First-principles data

VLaSe3 [Pnma] by r²SCAN → magnetic moment per atom 0.40 μB per atom
Fe7Si6 [R-3] by r²SCAN (remark: the magnetic order is undecided) → magnetic moment per atom 0.17 μB per atom
ReTeSe [F-43m] by r2SCAN+rVV10 → magnetic moment per atom 0.00 μB per atom
copper(II) metasilicate (CuSiO3) [R-3] by PBEsol+SOC → magnetic moment per atom 0.20 μB per atom
Heusler TiCo2Ge by r²SCAN → magnetic moment per atom 0.50 μB per atom; vs observed: net moment 0.497 μB/atom (roughly, at 2 K, by SQUID magnetometry, on a polycrystal)
Cr2FeTe4 [C2/m] by r²SCAN → magnetic moment per atom 1.40 μB per atom
Cu6Ni4RuCo [Cm] by HSE06 (remark: doubtful) → magnetic moment per atom 0.55 μB per atom
TeSeCl [C2/m] by r2SCAN+rVV10 → magnetic moment per atom 0.00 μB per atom
Mn2Ge [P63/mmc] by optPBE-vdW → magnetic moment per atom 1.32 μB per atom
URbF5 [P21/c] by r2SCAN+U → magnetic moment per atom 0.29 μB per atom
RhCo2Fe [Pmm2] by PBEsol+SOC (remark: not the ground state) → magnetic moment per atom 1.48 μB per atom
Cu5C2S [P3] by r²SCAN → magnetic moment per atom 0.00 μB per atom
Al2Co3Ti2 [R3m] by HSE06 → magnetic moment per atom 0.90 μB per atom
Cu5MnP [P4/mmm] by GGA-PBEsol → magnetic moment per atom 0.61 μB per atom
KSbS3 [P21] by r²SCAN → magnetic moment per atom 0.00 μB per atom
Ir8MoCr [P4/m] by r²SCAN → magnetic moment per atom 0.21 μB per atom
Pt6NiSc [Fm-3m] by r²SCAN (remark: the magnetic order is undecided) → magnetic moment per atom 0.25 μB per atom
Ga4Mn3PdY2 [P-4m2] by r²SCAN → magnetic moment per atom 1.14 μB per atom
Ti3IrN [Cmcm] by GGA-PBEsol → magnetic moment per atom 0.00 μB per atom
Ni2Cu [C2/c], (110) surface, 10.7 Å film by BEEF-vdW → magnetic moment per atom 0.32 μB per atom
AlZnNi3Ca [P-6m2] by r²SCAN → magnetic moment per atom 0.00 μB per atom
Ni15Mn4Nb [P4/mmm] by r²SCAN → magnetic moment per atom 1.10 μB per atom
Cu2Pu3Si3 [Cmcm] by r²SCAN → magnetic moment per atom 2.04 μB per atom
KCaNpBr6 [P-31c] by r2SCAN+rVV10 → magnetic moment per atom 0.00 μB per atom
Ti8Se3 [C2/m] by r²SCAN → magnetic moment per atom 0.00 μB per atom
PtIrBaO6 [P312], (11-20) surface plane, 10.6 Å film by GGA-PBEsol → magnetic moment per atom 0.10 μB per atom
VTaSr4O8 [Cmmm] by r2SCAN+U → magnetic moment per atom 0.00 μB per atom
alpha-dicobalt diphosphate [P21/c] by r2SCAN+U → magnetic moment per atom 0.00 μB per atom
Fe2Bi2O5 [P3] by r2SCAN+U+rVV10 → magnetic moment per atom 0.00 μB per atom
TaPtZnO6 [P42nm] by r²SCAN → magnetic moment per atom 0.11 μB per atom
CrSiF6 [P-1] by r2SCAN+U → magnetic moment per atom 0.50 μB per atom
Rb2NaHgF6 [I4/mmm] by r²SCAN → magnetic moment per atom 0.10 μB per atom